When CaGeO3 (P-1) is measured, the formation enthalpy is -1280 kJ/mol (298 K, thermochemical tables). Within r2SCANh, wollastonite-type calcium metagermanate is found to have a formation energy of -2.54 eV/atom. Within r2SCAN meta-GGA, Ni8CuF24 (space group Pmmm) is found to have a formation energy of -1.96 eV/atom.